Task: estimate the GGA-PBEsol result for KCsSe in F-43m.
Answer: lowest optical-branch frequency at the BZ center (negative for an imaginary mode) 85.34 cm-1, direction-averaged optical dielectric constant 3.536, direction-averaged n(0) 1.880 and optical birefringence (extraordinary minus ordinary) 0.000

Q: What does r²SCAN give for Ni14VSi in P4/mmm?
A: The density is 8.83 g/cc, the decomposition energy (negative if stable) is 33 meV per atom and the cohesion energy is 4.79 eV per atom.

Task: estimate the r²SCAN result for gunningite (ZnSO4·H2O).
Answer: √⟨u_a²⟩ of S at 298 K 0.074 Å, RMS atomic displacement (S, b axis, 298 K) 0.083 Å, rms displacement of S along c at 298 K 0.083 Å, √⟨u_a²⟩ of O at 298 K 0.095 Å, RMS atomic displacement (O, b axis, 298 K) 0.115 Å and rms displacement of O along c at 298 K 0.114 Å

Task: estimate the r²SCAN + spin-orbit coupling result for Al9Fe3Y in C2/m.
Answer: spin magnetization 0.29 T

Task: estimate the r²SCAN+U+rVV10 result for MnBaK2Br6 in P2_1/c.
Answer: distance to the convex hull 58 meV per atom and density 3.70 g/cc

Task: estimate the r²SCAN result for Na7TaS6O24 in R-3.
Answer: closest S–O contact distance 1.45 Å, closest Ta–O contact distance 1.96 Å and closest Na–O contact distance 2.32 Å

Q: What does r²SCANh give for BaNb2O6 in C2221?
A: The formation enthalpy is -3.1 eV per atom.

Q: What does r²SCAN+rVV10 give for a film of TaAs(001) on V3Si(100)?
A: The shortest interfacial contact distance is 2.56 Å.

Task: estimate the r²SCAN result for PdZr in Cmcm.
Answer: maximum ρλ over the transport axes 21.7 ×10⁻¹⁶ Ω m²

Q: What does r²SCAN+rVV10 give for amorphous Si63P25Y12 oxide (remark: a learned potential made the glass)?
A: The density is 2.662 g/cc, the Young's modulus of elasticity is 62.434 GPa, the mean cation coordination number is 4.242, the average distance between bonded atoms is 1.710 Å and the energy of formation ΔE_f is -2.892 eV per atom.

Task: estimate the LAK result for MgTe in Fm-3m (+1.5% biaxial strain in the (111) plane).
Answer: volume 28 Å³/atom
As measured, unstrained MgTe (P63mc) has a volume of 32.42 Å³/atom (diffraction).

Q: What does r²SCAN give for interstitial Ag in amorphous SiO2 (mean over sites) (remark: the same calculation in HSE06 failed its lab check; a learned potential made the glass; only 2 of 6 sites gave a value)?
A: The (+2/+1) CTL above the VBM is -0.85 eV.

Task: estimate the r²SCAN+rVV10 result for melt-quenched amorphous Si0.68Al0.26B0.06OxNy (N/(N+O) = 0.45) (remark: a learned potential made the glass).
Answer: mean Z*_Al 2.75 e, mean Z*_B 2.00 e, mean Z*_N -2.19 e, mean Z*_O -1.86 e and mean Z*_Si 3.19 e

Task: estimate the Boltzmann equation in r²SCAN+U result for Mn5Co3O9 in P2_1 (temperature: 300) (remark: without scattering by spins).
Answer: κ_l,avg at T = 300 K from r²SCAN+U 2.59 W/m-K, minimum over directions of the lattice thermal conductivity κ_l at 300 K from Boltzmann transport using r2SCAN with a Hubbard U correction 2.16 W/m-K and ratio of maximum to minimum directional lattice thermal conductivity at 300 K from the Boltzmann transport equation with r2SCAN+U 1.50

Q: What does r²SCAN give for Cr3K2As3 in Amm2?
A: The potassium 3p occupation number per atom is 6.0, the centre of gravity of the occupied K 3p states with respect to the Fermi energy is -15.01 eV, the chromium 3d occupation number per atom is 5.0, the centre of gravity of the occupied Cr 3d states with respect to the Fermi energy is -2.08 eV, the arsenic 4s occupation number per atom is 1.7 and the centre of gravity of the occupied As 4s states with respect to the Fermi energy is -10.76 eV.

Task: estimate the r²SCAN result for OsSr2LiN4 in P2_1/m.
Answer: absolute local spin moment on Os including SOC 0.23 μ_B